DFT results

Compound, Symmetry, System, Theory, Remark, Volume [Å³ per atom], lab value
SmCo3B2, "P6/mmm, no. 191", -3.6% uniaxial strain along [0001], PET-OMat-S (machine-learned potential), -, 11, unstrained SmCo3B2 (P6/mmm): volume = 11.29 Å³/atom (diffraction)
RbK2Na3Br6, C2/m, -, r2SCAN+rVV10, -, 31, -
Fe2Ni4N, "Cmmm, no. 65", -, DFT-r2SCAN, -, 11, -
PdSiB2O6, I-42d, -, r2SCAN+rVV10, -, 11, -
MgPaUO6, "P-31c, no. 163", -, DFT-r2SCAN, -, 14, -
Cu2GaSbS4, "Pmn21, no. 31", -, DFT-r2SCAN, -, 21, -
Ba3As6N8O6, "P-3, no. 147", -, DFT-HSE06, -, 15, -
SrPt3Sb2, "C2/m, no. 12", -, DFT-r2SCAN, -, 22, -
K3Ce2PuTe6, C2/m, -, r2SCAN+rVV10, -, 37, -
Ba3AlSe4Cl, "Pnma, no. 62", -, r2SCAN+rVV10, -, 30, "volume = 30.34 Å³/atom (296 K, diffraction)"
Co3SnB, Pm-3m, -, DFT-r2SCAN, -, 11, -
Ba3Au3Zn2, "Cmcm, no. 63", -, DFT-r2SCAN, -, 30, -
C30H36N2O2, "P-1, no. 2", -, r2SCAN+rVV10, -, 8, -
WPt5, "P4/mmm, no. 123", at 16 GPa, EAM (force field), -, 15, -
Hf2VCN2, "Imm2, no. 44", -, DFT-PBEsol, not the ground state; doubtful, 11, -
Mo6AlSi, Pm-3, -, rev-vdW-DF2, -, 15, -